Measured properties

When Na2ZrSiO5 (P21/c, Z = 8, diffraction) is measured, the conventional cell volume is 901.7 Å³.
When Cs2PtCl6 (Fm-3m, 36 atoms per cell, diffraction) is measured, the conventional cell volume is 1059 Å³.
When PbSe (Fm-3m, 8 atoms per cell, 298 K, diffraction) is measured, the conventional cell volume is 229.4 Å³.
Researchers measured Al2Fe3Si3O12 (Ia-3d, 160 atoms per cell, diffraction) and found that its conventional cell volume is 1521 Å³.
When Nb3Ge (A15, Pm-3n, Z = 2, neutron irradiated to 6.5e19 n/cm2, mostly amorphized, X-ray diffraction) is measured, the conventional cell volume is 140.2 Å³.
When NbC (fcc, Fm-3m, Z = 4) is measured, the conventional cell volume is 89.09 Å³.
When C (β-graphite (rhombohedral, 3R), R-3m, hexagonal axes, 6 atoms per cell) is measured, the conventional cell volume is 52.47 Å³.
Researchers measured Ti3Ga (α2, D0_19, P63/mmc, Z = 2) and found that its conventional cell volume is 132.7 Å³.
Researchers measured H4C5S3O2 (P21/c, Z = 4, 223 K, diffraction) and found that its conventional cell volume is 720.4 Å³.
Researchers measured MnCoGe (hexagonal Ni2In-type, P63/mmc, 6 atoms per cell, X-ray diffraction) and found that its conventional cell volume is 76.9 Å³.
When CoHf (CsCl type, Pm-3m, Z = 1) is measured, the conventional cell volume is 31.67 Å³.
When GeO2 (P3121, Z = 3, 298 K, diffraction) is measured, the conventional cell volume is 121.8 Å³.
Researchers measured KN3 (tetragonal, I4/mcm, Z = 4, 298 K) and found that its conventional cell volume is 261.7 Å³.
When Tl2SeO4 (Pnma, Z = 4, 291 K, diffraction) is measured, the conventional cell volume is 527.5 Å³.
When Ca2RuO4 (Pbca, Z = 4, diffraction) is measured, the conventional cell volume is 355.4 Å³.
Researchers measured Rh2CoSb (tetragonal D022 Heusler, I4/mmm, 8 atoms per cell, single crystal, diffraction) and found that its conventional cell volume is 115.9 Å³.